DFT results

- Li2CuAsS4 (space group I-42m): PBEsol+D3+SOC CBM effective mass 0.42 mₑ
- MoWS$_4$ (space group P-3m1, trigonal): r2SCAN+rVV10 shifted to the HSE06 gap theoretical onset energy in excess of the band gap E$_g$ 0.75 eV, photon energy hν at the 10 per micron onset of direct absorption 2.28 eV, α$_{direct}$ at λ = 589 nm 1.4 per μm, ideal solar cell efficiency for a 0.5 μm thick absorber with direct absorption only 12.7 %
- YPdCu4 (space group R3m), on the lattice of YPdAu4: HSE06 lowest optical phonon frequency at Γ (imaginary shown as negative) -27.05 cm⁻¹
- PdV$_5$ (space group Cmmm, orthorhombic), -2.25% uniaxial strain along [001], other dimensions held: MEAM (force field) (remark: doubtful: it relaxed to a cell whose proportions differ from the given one's by over 8%; without LO-TO splitting) highest Γ-point phonon frequency 305 cm⁻¹
- SnIn$_2$O$_5$ (space group Pnma, orthorhombic): r2SCAN shifted to the HSE06 gap zero-frequency electronic refractive index 2.01, optical dielectric constant 4.06, optical constant n at 589 nm 2.08, zero-frequency electronic birefringence Δn(0) 0.033, Δn at 589 nm 0.033, photon energy hν at the 1 per micron onset of direct absorption 3.04 eV
- InAgCs$_2$Cl$_6$ double perovskite (space group Fm-3m, cubic): rev-vdW-DF2 mean atomic volume 28.8 Å³ per atom [measured: volume 28.68 Å³/atom (213 K, diffraction)]
- Au (111) [Fm-3m] deposited on Mg$_2$Sn (111) [Fm-3m]: r2SCAN+rVV10 (remark: this method failed a lab check: work of separation) W$_{sep}$ 1.58 J/m2
- C$_6$H$_4$Cl$_2$MnN$_2$ (space group P2$_1$/c, monoclinic): r2SCAN+rVV10 E above hull 253 meV per atom, cohesive energy E$_c$ 5.01 eV/atom, mass density 1.78 g/cm³
- La2ZnVO6 (space group P21/c): r2SCAN+U magnitude of the Zn quadrupole coupling constant 4.28 MHz, Zn NQR frequency ν$_{NQR}$ (highest line) 1.26 MHz, zz component of the V electric-field-gradient tensor in its principal axis system 5.34 ×10²¹ V/m², EFG asymmetry (V) 0.17, magnitude of the V quadrupole coupling constant 6.72 MHz, V NQR frequency ν$_{NQR}$ (highest line) 1.43 MHz
- Ga$_4$InZn$_2$ (space group Immm, orthorhombic): r2SCAN shortest Zn–Zn distance 2.48 angstrom, shortest Ga–Ga distance 2.59 angstrom, closest In–Ga contact distance 3.06 angstrom
- Al$_2$Ga$_2$MgBa (space group P-3m1, trigonal): r2SCAN bare Drude plasma energy 5.54 eV, lowest bare plasma energy over all polarisations 3.35 eV, first (lowest) plasmon energy 11.64 eV, plasmonic quality factor −ε$_1$/ε$_2$ at 633 nm 0.29, solar absorptivity of the opaque material 36 %, daylight transmittance of a 10 nm film 22 %
- Nb$_2$CeK$_3$O$_8$ (space group P-3m1, trigonal): r2SCAN+U local magnetic moment on Ce 0.94 Bohr magnetons